Computed values

Crystal; Symmetry; Method; Result; expt.
tetragonal Ti5Al11; #99; r2SCAN; "energy above the convex hull 17 meV per atom; cohesive energy (E_coh) 4.38 eV/atom; total density of states (TDOS) at EF 0.39 per eV per atom; γ_bare 14.6 mJ/(mol K²); D_calc 3.55 g cm⁻³"; -
rhombohedral Ti6Co7; #166; PBEsol+DMFT; γel 67.12 mJ/(mol K²); -
rhombohedral La4Ce3AcN8; #166; r2SCAN; "energy above the convex hull 28 meV per atom; cohesive energy (E_coh) 5.88 eV/atom; total density of states (TDOS) at EF 0.58 per eV per atom; γ_bare 21.9 mJ/(mol K²); D_calc 7.58 g cm⁻³; ΔEf with SOC -1.543 eV/atom"; -
orthorhombic ZrIrCo; #74; PBEsol+DMFT; γel 11.343 mJ/(mol K²); -
orthorhombic-I hafnium oxide (HfO2); -; r2SCAN; "heat capacity at 50 K and constant volume 7.8 J/(mol K); heat capacity at 100 K and constant volume 21.9 J/(mol K); heat capacity at 200 K and constant volume 44.1 J/(mol K); heat capacity at 298 K and constant volume 56.4 J/(mol K); heat capacity at 600 K and constant volume 69.0 J/(mol K); heat capacity at 1000 K and constant volume 72.6 J/(mol K)"; HfO2 (P21/c): heat capacity = 60.3 J/(mol K) (298.15 K, evaluated compilation)
aluminum (Al); -; LDA; "coefficient of linear expansion at 300 K averaged over the three principal axes 20.54 ppm/K; macroscopic Grüneisen parameter at 300 K 2.118; CP(T = 300 K) 23.98 J/(mol K); entropy at 298.15 K 27.14 J/(mol K)"; linear thermal expansion coefficient = 24 10⁻⁶/K (fibre), Grüneisen parameter = 2.17 (298 K, from thermal expansion data), heat capacity = 24.8 J/(mol K) (fcc), standard entropy = 28.33 J/(mol K) (298.15 K)
tetragonal CaPd8Zn4; #139; r2SCAN; "energy above the convex hull 42 meV per atom; cohesive energy (E_coh) 3.67 eV/atom; total density of states (TDOS) at EF 0.31 per eV per atom; γ_bare 9.5 mJ/(mol K²); D_calc 9.50 g cm⁻³"; -
monoclinic Ca2Pt2In3Ge; #8; r2SCAN; "energy above the convex hull 22 meV per atom; cohesive energy (E_coh) 4.12 eV/atom; total density of states (TDOS) at EF 0.34 per eV per atom; γ_bare 6.32 mJ/(mol K²); D_calc 8.52 g cm⁻³; ΔEf with SOC -0.783 eV/atom"; -